Calculated properties

AM05 predicts that zinc-blende gallium nitride has a theoretical band gap of 1.7 eV. As measured, it has a band gap of 3.3 eV (zincblende, 0 K, direct).

WC predicts that BaF2 (P63/mmc) (at 16 GPa) has a theoretical band gap of 5.7 eV. Measurements on BaF2 (Fm-3m) at ambient pressure find a band gap of 10.5 eV.

hybrid DFT (HSE06) gives Li2CeMoF8 (P-1) a theoretical band gap of 4.5 eV.

DFT (r2SCAN) gives BiAgPd4 (C2/m) a theoretical band gap of 0.0 eV.